1. CsTlO2 (R-3m), -0.75% biaxial strain in the (0001) plane: SevenNet-0 (machine-learned potential) volume 19 Å³/atom
2. VLiN₂ (Pna2₁, orthorhombic): r2SCAN volume 11 Å³/atom
3. VAlO₄ (F4̄3m, cubic): B1WC volume 21 Å³/atom
4. WAlO4 (Cmmm), +2.4% biaxial strain in the (010) plane: HSE06 volume 10 Å³/atom; vs expt.: unstrained WAlO4 (C2/m): volume 9.78 Å³/atom (diffraction)
5. Si₃C (Pmn2₁, orthorhombic), -0.5% biaxial strain in the (100) plane: GFN1-xTB (tight binding) volume 16 Å³/atom
6. Ta₄BS₅ (C2/m, monoclinic): r2SCAN volume 18 Å³/atom
7. PuYK₂Se₄ (P2/m, monoclinic): r²SCAN+rVV10 volume 29 Å³/atom
8. Ga₂Ag₂LaSr (P3̄m1, trigonal): SevenNet-0 (machine-learned potential) volume 26 Å³/atom
9. Mn₂Y₂Ge₂C (C2/m, monoclinic): r2SCAN volume 17 Å³/atom
10. ZnLaMg (P6̄2m, hexagonal): PBEsol volume 24 Å³/atom
11. c-BN: PBE volume 6 Å³/atom; vs expt.: volume 5.91 Å³/atom (diffraction)
12. Zn₂CuZr₃ (P4/mmm, tetragonal): r²SCAN+rVV10 volume 18 Å³/atom